Within r2SCAN+rVV10, the neutral lead vacancy in clausthalite (lead selenide) (Pb-rich limit) is found to have a ΔEf without atomic relaxation of 2.36 eV and a ΔM_tot of 0.0 μB.
NiSeS [Imma] was studied in r2SCAN+rVV10, quasi-harmonic to first order, where its direction-averaged linear CTE at room temperature (r2SCAN+rVV10) equals 4.7 ppm/°C, its r²SCAN mean coefficient of linear thermal expansion (CLTE) between 300 and 1000 K equals 4.9 ppm/°C, its r2SCAN Grüneisen parameter γ at room temperature equals 0.40 and its r2SCAN thermal pressure coefficient at room temperature equals 0.82 MPa/K.
Within r2SCAN meta-GGA, sodalite-type tetracalcium trialuminate is found to have a vibrational frequency with the highest IR intensity of 814 cm⁻¹, a maximum IR mode intensity of 5711 km/mol, a total IR intensity of 13610 km/mol and an ωLO,max of 907 cm⁻¹.
The silicon vacancy in sinoite (disilicon dinitride oxide) was studied in r2SCAN meta-GGA (remark: a lower state of v_Si(+1) may be missing; v_Si can rearrange into a lower defect), where its charge-state transition level (0/+1) referenced to the VBM equals 0.60 eV.
Within r2SCAN meta-GGA, Cr4InGeC2 [P-6m2] is found to have a Cr 3d PDOS at EF (states/eV/Cr atom) of 0.66, an In 5s PDOS at EF (states/eV/In atom) of 0.031, an In 5p PDOS at EF (states/eV/In atom) of 0.32, a Ge 4s PDOS at EF (states/eV/Ge atom) of 0.041, a Ge 4p PDOS at EF (states/eV/Ge atom) of 0.37 and a C 2p PDOS at EF (states/eV/C atom) of 0.080.
Within r2SCAN meta-GGA, O 1s core electrons in orthorhombic GdVO₃ (reference: IrO2, in space group 136) is found to have a core-level shift excluding final-state screening of -0.89 eV.
Within r2SCAN meta-GGA, a (100)-oriented MgCu2-type BaRh₂ surface (top layer half a layer of Ba, then 2 Rh) is found to have a Ba surface-atom displacement along the outward normal, referenced to the slab center of -0.04 angstrom.
Within HSE12s, Co₂B (dicobalt boride) [I4/mcm] (remark: doubtful: it relaxed to a cell whose proportions differ from the given one's by over 8%) is found to have an atomic volume of 10 Å^3/atom. In the lab, it shows a volume of 8.85 Å³/atom (diffraction).
Within r2SCAN meta-GGA, Ti₄V₂Zn₃C₃ [C2/c] is found to have a ħω_p of 2.71 eV, a root-mean-square Fermi velocity of 2.80 ×10⁵ m/s, a ρ·λ of 19.7 ×10⁻¹⁶ Ω m², an ωp,min of 2.20 eV, a largest principal value of ωp of 3.00 eV and an electrical resistivity times electron mean free path (ρ·λ) for transport along the best axis of 16.4 ×10⁻¹⁶ Ω m².
The (11-20) surface of Ca2Mg6Y [P6/mmm] (13.6 Å film) was studied in r2SCAN meta-GGA, where its electron work function equals 3.7 eV.
Within HLE17, a sheet of Ta2WMoO11 [R3m] (1 layer) (remark: doubtful) is found to have a surface IP of 10.9 eV.
ZrPt8Al2 [Immm] was studied in r2SCAN meta-GGA, where its 450 nm reflectance equals 55 %, its 550 nm reflectance equals 57 %, its 633 nm reflectance equals 59 % and its 650 nm reflectance equals 59 %.
I4̄2d MgGeAs₂(001)/P6₃/mmc AgAlO₂(101̄0) was studied in r2SCAN+rVV10, where its work of separation W_sep equals 1.17 J m⁻², its shortest interatomic distance across the interface equals 1.89 angstrom and its interface dipole equals 0.569 eV.
Li₄TbDy₃Te₈ [R3̄m] was studied in r2SCAN+rVV10 (remark: 4f levels left out), where its energy above hull (E_hull) equals 0.0 meV atom⁻¹, its D_calc equals 6.21 g/cc and its formation energy with SOC equals -1.512 eV per atom.
Rb₂NaPuBr₅ [Cmc2₁] was studied in r2SCAN+U, where its Js equals 0.22 T.
Ir₂Ga [C2/m] was studied in r2SCAN meta-GGA, where its stiffness matrix element C44 equals 133 GPa, its stiffness matrix element C55 equals 85.6 GPa, its stiffness matrix element C66 equals 118 GPa, its stiffness matrix element C15 equals -7.0 GPa, its stiffness matrix element C25 equals -18.7 GPa and its stiffness matrix element C35 equals 14.8 GPa.
Within r2SCAN+rVV10, Er2MgSe4 [Fd-3m] (at 600 K) is found to have a cubic anharmonic force as a percentage of the harmonic force at classical thermal displacements of 28, a 100 × τ_4ph⁻¹/τ_total⁻¹ for heat-carrying modes of 21 and a percentage contribution of tunneling to thermal conductivity of 9.
La₂Pt₄Sn₃Sb [P4̄m2] was studied in r2SCAN meta-GGA, where its heat of formation equals -1.0 eV per atom.
Within r2SCAN meta-GGA, the (010) surface of Na5VO5 [Pbcm] (ending in O over O and 3 Na) is found to have an isotropic surface stress f (tensile positive) of -0.4 N/m.
Within HSE06 hybrid DFT, Se on Ge's site in Mg2GeSe4 [Pnma] is found to have a charge-state transition level (-2/-1) referenced to the VBM of 1.91 eV and a charge-state transition level (-2/-1) under the CBM of 0.51 eV.
Tl3NpTi2Te6 [C2/m] was studied in HSE06 hybrid DFT, where its computed Eg equals 0.4 eV.
Within r2SCAN meta-GGA, Te 3d core electrons in Ga₂TeS₄ [I4/m] (reference: NiTe2, in space group 164) is found to have a binding energy EB (E_VBM = 0) of 573.34 eV, a shift in binding energy of 0.72 eV, a core-level shift excluding final-state screening of -0.43 eV and a core-level shift due to final-state effects of 1.16 eV.
Within r2SCAN meta-GGA, CsCuPu₂S₄ [Cmcm] is found to have a dNN(Cu–S) of 2.33 angstrom, a dNN(Pu–S) of 2.76 angstrom and a dNN(Cs–S) of 3.39 angstrom.
Fm3̄m Al(110)/Cmc2₁ Ag₂GeS₃(100) was studied in r2SCAN+rVV10 with HSE06 band edges (remark: this method failed a lab check: a barrier's change between two metals on one substrate), where its n-type Schottky barrier equals 0.375 eV and its p-type Schottky barrier equals 1.25 eV.
Sc₅GaN₆ [Cm] was studied in PET-OMAD-S (machine-learned potential), where its incompressibility equals 146 GPa.
LaZn6 [Pnma] was studied in r2SCAN meta-GGA, where its (ρλ)_max (worst transport axis) equals 28.1 ×10⁻¹⁶ Ω m².
ScMgNi₂ [Fm3̄m] was studied in r2SCAN meta-GGA, where its Im ε_inter at ħω = 3 eV equals 11 and its Im ε_inter at ħω = 5 eV equals 7.8.
BaPbTiNbO6 [I4/mmm] (at 1.5 GPa) was studied in PET-OMat-S (machine-learned potential), where its atomic volume equals 13 Å^3/atom.
Within r2SCAN+rVV10 with HSE06 band edges, Pm3̄n W(110)/Pnma ScAlO₃(100) (remark: this method failed a lab check: a barrier's change between two metals on one substrate) is found to have an n-type Schottky barrier of 2.12 eV and a p-type Schottky barrier of 4.42 eV.
Within r2SCAN+U, Sr2FeAsO6 [Fm-3m] is found to have a dNN(As–O) of 1.84 angstrom, a dNN(Fe–O) of 2.01 angstrom and a dNN(Sr–O) of 2.72 angstrom.
TlBF₄ (thallium tetrafluoroborate) [Pnma] was studied in r2SCAN meta-GGA, where its bulk modulus divided by modulus of rigidity equals 3.80, its longitudinal sound velocity equals 2.38 km/s, its shear wave velocity equals 1.05 km/s, its average elastic wave velocity vm equals 1.18 km/s, its ΘD equals 142 K and its glass limit of κ_lat equals 0.40 W/(m·K).
Pd₈AgTe₂ [C2/m] was studied in r2SCAN meta-GGA, where its Im ε_inter at ħω = 0.5 eV equals 95, its Im ε_inter at ħω = 0.75 eV equals 54, its Im ε_inter at ħω = 1 eV equals 39, its Im ε_inter at ħω = 1.25 eV equals 34, its Im ε_inter at ħω = 1.5 eV equals 27 and its Im ε_inter at ħω = 2 eV equals 20.